Au<sub>3</sub>In<sub>4</sub>Sb<sub>2</sub> (P3m1, No. 156) was studied in DFT (r2SCAN), where its a-axis length equals 4.628 angstrom and its unit-cell parameter c equals 11.98 angstrom.
Ru-site Ni (Ni<sub>Ru</sub>) (8-fold site) in Al<sub>4</sub>CoRhRu<sub>2</sub> (R3m, No. 160) (sublattice concentration 1/8) was studied in DFT (r2SCAN), where its a-axis length equals 4.156 angstrom, its unit-cell parameter c equals 20.37 angstrom, its average bond length at the dopant site (8 nearest neighbors) equals 2.570 angstrom and its lattice volume change on a per-atom basis equals -0.739 %.
Within hybrid DFT (HSE06), Se<sub>3</sub>Zr (P2<sub>1</sub>/m, No. 11) is found to have an a-axis length of 5.475 angstrom, a b of 3.761 angstrom, a unit-cell parameter c of 10.097 angstrom and a β of 97.01 deg. As measured, Se3Zr (P21/m) has a = 5.411, b = 3.749, c = 9.44 Å (on the paper's own axes).
BaTe (P6<sub>3</sub>/mmc, No. 194) (pressure: 1.5 GPa) was studied in DFT (r2SCAN), where its a-axis length equals 4.814 angstrom, its unit-cell parameter c equals 8.481 angstrom, its ρ equals 5.170 g/cm³, its mean nearest-neighbor separation equals 3.496 angstrom and its average distance from the Ba site to its 6 nearest neighbors equals 3.496 angstrom. Experiment gives BaTe (phase not stated) at ambient pressure a density of 5.13 g/cm³ (cubic).